Simulation summary

According to PET-OMAD-S+D3(BJ) (machine-learned potential), InBiTeSe in R3m (1 + 1 superlattice) has a polycrystalline shear modulus in the Voigt-Reuss-Hill approximation of 16.90 GPa, a VRH Young's modulus of 44.95 GPa, a highest Γ-point phonon frequency of the simulation cell of 125.8 cm-1, a ν$_{VRH}$ of 0.330, a polycrystalline longitudinal sound velocity of 2.905 km s⁻¹ and a transverse sound velocity v$_{t}$ of the polycrystalline aggregate of 1.463 km s⁻¹.
According to rVV10, IrSnS4 in P2/m (remark: without LO-TO splitting) has a highest Γ-point phonon frequency of 336 cm-1.
According to DFT (LDA), C$_{6}$H$_{9}$N$_{3}$Te$_{2}$ in P2$_{1}$, No. 4 (remark: doubtful: it includes the strain energy of another functional's geometry) has a formation energy per atom of -0.06 eV/atom.
According to r2SCAN+rVV10, MgZnTe$_{2}$ in Pmn2$_{1}$, No. 31 has a specific isochoric heat capacity c$_{v}$ at T = 298 K of 0.275 kJ/(kg K).
According to r2SCAN+rVV10 shifted to the HSE06 gap, InAl3Te4 in P63mc has a zero-frequency electronic refractive index of 2.80, a high-frequency dielectric constant of 7.83, an index of refraction at 589 nm of 3.14, a zero-frequency electronic birefringence Δn(0) of 0.107, an optical birefringence at 589 nm of 0.058 and a direct absorption onset at α = 1 μm⁻¹ of 2.49 eV.
At the r2SCAN+rVV10 level, KLiOsBr6 in P-31c shows a distance to the convex hull of 55 meV atom⁻¹, an atomisation energy per atom of 3.14 eV/atom, a density ρ of 4.36 g/cc and a ΔH$_{f}$ (incl. SOC) of -0.919 eV/atom.
According to r2SCAN+rVV10, lithium indium ditelluride (LiInTe$_{2}$) in Pna2$_{1}$, No. 33 has a magnitude of the In quadrupole coupling constant of 13.1 MHz and a highest ν$_{NQR}$(In) of 2.16 MHz.
At the DFT-r2SCAN level, W$_{2}$PdPt$_{8}$ in C2/m, No. 12 shows an average Bader charge of W of 1.26 e, an average Bader charge of Pd of 0.10 e and an average Bader charge of Pt of -0.33 e.
According to DFT-r2SCAN, LiICl2 in P63/mmc has a softest optical mode frequency at q = 0 (negative if unstable) of -31.22 cm-1.
According to DFT-r2SCAN, HfPtGa$_{6}$ in R-3m, No. 166 has a 4p orbital population per Ga atom (occupied states) of 2.0 and an occupied Ga 4p band centre relative to E$_{F}$ of -4.03 eV.
According to DFT-r2SCAN, Hf8Rh2O in C2/m has an ε$_{2}$ at 3 eV excluding the intraband (Drude) term of 15 and an ε$_{2}$ at 5 eV excluding the intraband (Drude) term of 8.6.
At the DFT-HSE06 level, PdAuCoSn2 in P3m1 shows a formation energy per atom of -0.06 eV/atom.
When AgAlTe2 (I-42d) is measured, the band gap is 2.3 eV. At the WC level, silver aluminum ditelluride (AgAlTe$_{2}$) in R-3m, No. 166 shows a theoretical E$_{g}$ (direct) of 0.885 eV.
At the DFT-HSE06 level, C$_{5}$H$_{11}$Cl$_{2}$N$_{3}$ in P2$_{1}$, No. 4 shows a theoretical E$_{g}$^dir of 5.72 eV and a bandgap calculated with spin–orbit coupling (SOC) of 5.70 eV.
At the r2SCAN+U level, Sr$_{4}$Mn$_{3}$Ge$_{3}$O$_{15}$ in P6$_{3}$/m, No. 176 shows a reflectance (λ = 450 nm) of 13 %, a reflectance (λ = 550 nm) of 11 %, a reflectance (λ = 633 nm) of 11 % and a reflectance (λ = 650 nm) of 11 %.
According to revPBE+D3, In$_{4}$(P$_{2}$S$_{6}$)$_{3}$ in P2$_{1}$/c, No. 14 has a formation energy per atom of -0.41 eV/atom.
At the DFT-HSE06 level, BaMo(BO$_{3}$)$_{2}$ in P-1, No. 2 shows a theoretical bandgap energy of 1.90 eV.
According to DFT-r2SCAN, EuAgSeF in P4/nmm, No. 129 has an electric field gradient V$_{zz}$ at Se of 9.45 ×10²¹ V/m², a selenium electric field gradient (EFG) asymmetry parameter of 0.00, an electric field gradient V$_{zz}$ at F of 0.28 ×10²¹ V/m² and a fluorine electric field gradient (EFG) asymmetry parameter of 0.00.
According to SevenNet-l3i5 (machine-learned potential), a neutral Pd vacancy (9-fold site) in Pd3Pb2Te2 in Pmmn (28-atom cell, from the pure elements) has an energy of formation of 0.73 eV.
According to r2SCAN shifted to the HSE06 gap + SOC, bismuth selenide bromide (BiSeBr) in Pnma, No. 62 has a refractive index along the a axis at 589 nm of 3.43, a refractive index n$_{b}$ at 589 nm of 4.07 and a refractive index along the c axis at 589 nm of 3.68.
According to r2SCAN+rVV10, La$_{2}$O$_{3}$–TiO$_{2}$–SiO$_{2}$ glass (42.9 mol% La$_{2}$O$_{3}$, 50 mol% TiO$_{2}$, 7.1 mol% SiO$_{2}$) (remark: a learned potential made the glass) has an electronic contribution to the dielectric constant of 4.33 and an ε$_{s}$ of 24.0.
According to MACE-MPA-0 (machine-learned potential), VW2S6 in Cm (remark: doubtful: it includes the strain energy of another functional's geometry) has a formation energy per atom of -0.82 eV/atom.
In experiments on GeSe (Pnma), the density is 5.6 g/cm³. According to r2SCAN+D4, germanium(II) selenide (GeSe) in R-3m, No. 166 has a density ρ of 4.53 g/cc and a signed distance to the hull of all other phases (positive above) of 70 meV atom⁻¹.
At the DFT-r2SCAN level, barium metaniobate (BaNb$_{2}$O$_{6}$) in Pbam, No. 55 (at 300 K) shows a median velocity of phonons carrying heat along the worst-conducting direction of 1.8 km s⁻¹ and a median relaxation time of heat-carrying phonons along the lowest-κ direction of 3.1 ps.
According to DFT-HSE06, YSbO$_{4}$ in I4$_{1}$/a, No. 88 has a softest optical mode frequency at q = 0 (negative if unstable) of 98.21 cm-1.
As measured, unstrained TiSi2 (C49, Cmcm) has a band gap of 0 eV (metallic, no gap). According to DFT-HSE06, C49 titanium disilicide in Cmcm, No. 63 (+1% biaxial strain in the (100) plane) has a theoretical bandgap energy of 0.00 eV.
According to rVV10, ZrWS2Te2 in P3m1 has a formation energy per atom of -0.69 eV/atom.
At the r2SCAN+rVV10 level, hexagonal NdGa$_{2}$(0001) grown on cubic GaSb(111)B, coincidence cell 4 shows a shortest nearest-neighbor distance across the interface of 3.14 Å and a dipole potential step across the interface of -1.74 eV.
According to r2SCAN+rVV10, S$_{32}$Se$_{26}$Sb$_{22}$As$_{20}$ glass (remark: a learned potential made the glass; this method failed its lab check; its conductivities tend to be low) has a k$_{AF}$ (T = 300 K) of 0.171 W/m·K and a thermal diffusivity a (T = 300 K) of 0.123 mm²/s.
At the DFT-HSE06 level, RbKHgF$_{6}$ in P3m1, No. 156 shows a largest unsigned sphere-projected magnetic moment among mercury sites of 0.59 Bohr magnetons and a largest unsigned sphere-projected magnetic moment among fluorine sites of 0.24 Bohr magnetons.
At the HSE06 + SOC level, ZnSnP2 in P-4m2 shows an undoped conductivity σ divided by scattering time τ at 600 K of 2.5e-05 ×10¹⁸ per Ω m s and an undoped conductivity σ divided by scattering time τ at 900 K of 0.0032 ×10¹⁸ per Ω m s.
According to r2SCAN+U, Sr$_{3}$NiPtO$_{6}$ in R-3c, No. 167 has a ∂P$_{a}$/∂T at constant strain at 300 K of 4.4 MPa/K, a thermal pressure coefficient along the b axis at 300 K of 4.4 MPa/K and a c-axis thermal pressure coefficient at 300 K of 4.5 MPa/K.